Ba2ZnS3 in Pnma, at 600 K | r²SCAN+rVV10 | κ_lat (a axis) 0.90 W/(m K) | lattice thermal conductivity along the b axis 1.3 W/(m K) | lattice thermal conductivity κl in the c direction 0.94 W/(m K)
ordered MgTe0.75Se0.25 in R3m, No. 160, at 300 K | r²SCAN+rVV10 | phonon thermal conductivity (κph) 9.2 W/(m K) | κ_lat without phonon-isotope scattering 9.7 W/(m K) | polycrystalline lattice thermal conductivity (100 nm grain size) 4.8 W/(m K) | thermal diffusivity of the lattice 7.5 mm²/s | isochoric heat capacity per unit volume 1.23 MJ/(m³ K) | heat-capacity-weighted anharmonic phonon linewidth as a percentage of frequency 0.94
Li2B4O7 in I4_1cd, No. 110, at 300 K | r2SCAN | κ_lat (a axis) 3.2 W/(m K) | lattice thermal conductivity along the b axis 3.2 W/(m K) | lattice thermal conductivity κl in the c direction 2.1 W/(m K)
CsBa2Br5 in P2_1/c, No. 14, at 300 K | r²SCAN+rVV10 | κ_lat (a axis) 0.46 W/(m K) | lattice thermal conductivity along the b axis 0.52 W/(m K) | lattice thermal conductivity κl in the c direction 0.44 W/(m K)
ZnNiFe4O8 in R3m, at 300 K | r²SCAN+U | κ_lat (a axis) 21 W/(m K) | lattice thermal conductivity along the b axis 21 W/(m K) | lattice thermal conductivity κl in the c direction 21 W/(m K)
Rb3BiO3 in P213, at 300 K | r2SCAN | phonon thermal conductivity (κph) 0.68 W/(m K) | κ_lat without phonon-isotope scattering 0.68 W/(m K) | polycrystalline lattice thermal conductivity (100 nm grain size) 0.58 W/(m K) | thermal diffusivity of the lattice 0.44 mm²/s | isochoric heat capacity per unit volume 1.55 MJ/(m³ K) | heat-capacity-weighted anharmonic phonon linewidth as a percentage of frequency 5.5
ordered Mg0.5Hg0.5SnAs2 in I-4, No. 82, at 300 K | r²SCAN+rVV10 | phonon thermal conductivity (κph) 2.4 W/(m K) | κ_lat without phonon-isotope scattering 2.4 W/(m K) | polycrystalline lattice thermal conductivity (100 nm grain size) 1.3 W/(m K) | thermal diffusivity of the lattice 1.7 mm²/s | isochoric heat capacity per unit volume 1.41 MJ/(m³ K) | heat-capacity-weighted anharmonic phonon linewidth as a percentage of frequency 1.9
Ca4Bi2Te in I-42d, No. 122, at 600 K | r²SCAN+rVV10 | κ_lat (a axis) 0.76 W/(m K) | lattice thermal conductivity along the b axis 0.76 W/(m K) | lattice thermal conductivity κl in the c direction 0.78 W/(m K)
NiAl2O4 in P4_122, No. 91, at 300 K | r²SCAN+U | phonon thermal conductivity (κph) 36 W/(m K) | κ_lat without phonon-isotope scattering 37 W/(m K) | polycrystalline lattice thermal conductivity (100 nm grain size) 13 W/(m K) | thermal diffusivity of the lattice 12 mm²/s | isochoric heat capacity per unit volume 3.02 MJ/(m³ K) | heat-capacity-weighted anharmonic phonon linewidth as a percentage of frequency 0.59
YBiTe3 in R3m, No. 160, at 600 K | r²SCAN+rVV10 | phonon thermal conductivity (κph) 1.1 W/(m K) | κ_lat without phonon-isotope scattering 1.1 W/(m K) | polycrystalline lattice thermal conductivity (100 nm grain size) 0.83 W/(m K) | thermal diffusivity of the lattice 0.91 mm²/s | isochoric heat capacity per unit volume 1.19 MJ/(m³ K) | heat-capacity-weighted anharmonic phonon linewidth as a percentage of frequency 3.6
ordered Sn0.5Ge0.5Te in R3m, No. 160, at 300 K | r²SCAN+rVV10 | phonon thermal conductivity (κph) 2.3 W/(m K) | κ_lat without phonon-isotope scattering 2.3 W/(m K) | polycrystalline lattice thermal conductivity (100 nm grain size) 1.7 W/(m K) | thermal diffusivity of the lattice 1.7 mm²/s | isochoric heat capacity per unit volume 1.30 MJ/(m³ K) | heat-capacity-weighted anharmonic phonon linewidth as a percentage of frequency 1.4
CaP2N4 in Cc, No. 9, at 600 K | r2SCAN | κ_lat (a axis) 3.6 W/(m K) | lattice thermal conductivity along the b axis 3.1 W/(m K) | lattice thermal conductivity κl in the c direction 4.7 W/(m K)
K4BeAs2 in R-3m, No. 166, at 300 K | r²SCAN+rVV10 | κ_lat (a axis) 1.5 W/(m K) | lattice thermal conductivity along the b axis 1.5 W/(m K) | lattice thermal conductivity κl in the c direction 1.2 W/(m K)
Bi2Te3 in P-3m1, No. 164, at 300 K | r²SCAN+rVV10 | κ_lat (a axis) 2.6 W/(m K) | lattice thermal conductivity along the b axis 2.6 W/(m K) | lattice thermal conductivity κl in the c direction 0.70 W/(m K); vs measured: Bi2Te3 (R-3m): thermal conductivity = 1.1 W/(m K) (in the basal plane, 295 K, less the electrons' part), thermal conductivity = 0.7 W/(m K) (along c, 300 K, lattice part)
Li4TiO4 in Cmcm, No. 63, at 600 K | r2SCAN | phonon thermal conductivity (κph) 4.9 W/(m K) | κ_lat without phonon-isotope scattering 5.0 W/(m K) | polycrystalline lattice thermal conductivity (100 nm grain size) 4.1 W/(m K) | thermal diffusivity of the lattice 1.3 mm²/s | isochoric heat capacity per unit volume 3.81 MJ/(m³ K) | heat-capacity-weighted anharmonic phonon linewidth as a percentage of frequency 5.4
Sr4HfO6 in R-3c, No. 167, at 300 K | r2SCAN | κ_lat (a axis) 2.5 W/(m K) | lattice thermal conductivity along the b axis 2.5 W/(m K) | lattice thermal conductivity κl in the c direction 3.8 W/(m K)